First-principles data

ZrGe2F8 (C2/m, No. 12) was studied in r2SCAN+rVV10 (remark: has imaginary modes; without LO-TO splitting), where its maximum zone-center phonon frequency (no LO-TO splitting) equals 587 cm⁻¹.
As measured, Ba2MgUO6 (Fm-3m) has a highest zone-centre phonon of 753 cm⁻¹ (powder, Raman). Ba2MgUO6 (Fm-3m) was studied in r2SCAN meta-GGA (remark: has imaginary modes; without LO-TO splitting), where its maximum zone-center phonon frequency (no LO-TO splitting) equals 751 cm⁻¹.
EuHCl (P4/nmm, No. 129) was studied in r2SCAN meta-GGA (remark: without LO-TO splitting), where its maximum zone-center phonon frequency (no LO-TO splitting) equals 972 cm⁻¹.
Within DFT (PBEsol), ordered CuIn0.5Ga0.5Te2 (I-4, No. 82) ((110)-plane biaxial strain: +2.25%) (remark: without LO-TO splitting) is found to have a maximum zone-center phonon frequency (no LO-TO splitting) of 189 cm⁻¹.
CaVZnF6 (P312) was studied in r2SCAN meta-GGA (remark: without LO-TO splitting), where its maximum zone-center phonon frequency (no LO-TO splitting) equals 452 cm⁻¹.
Within r2SCAN meta-GGA, NH4LiBeF4 (Pna2_1, No. 33) (remark: without LO-TO splitting) is found to have a maximum zone-center phonon frequency (no LO-TO splitting) of 3443 cm⁻¹.
Li7P (Fm-3m, No. 225) was studied in DFT (PBEsol) (remark: without LO-TO splitting), where its maximum zone-center phonon frequency (no LO-TO splitting) equals 443 cm⁻¹.
Within PET-OMat-S (machine-learned potential), EuAgSeF (P4/nmm, No. 129) (+2% uniaxial deformation along [110]) (remark: without LO-TO splitting) is found to have a maximum zone-center phonon frequency (no LO-TO splitting) of 259 cm⁻¹.
AgMgGaSe3 (Cm, No. 8) was studied in HSEsol (remark: without LO-TO splitting), where its maximum zone-center phonon frequency (no LO-TO splitting) equals 307 cm⁻¹.
Cr2MoSiO6 (P1, No. 1) was studied in r2SCAN+U (remark: without LO-TO splitting), where its maximum zone-center phonon frequency (no LO-TO splitting) equals 763 cm⁻¹.
Within HSEsol, NiAs-type MgTe (P6_3/mmc, No. 194) (remark: without LO-TO splitting) is found to have a maximum zone-center phonon frequency (no LO-TO splitting) of 314 cm⁻¹.
Within r2SCAN meta-GGA, Ag3SO4F (P-43m, No. 215) (uniaxial [110] strain of -3%, laterally clamped) (remark: without LO-TO splitting) is found to have a maximum zone-center phonon frequency (no LO-TO splitting) of 1076 cm⁻¹.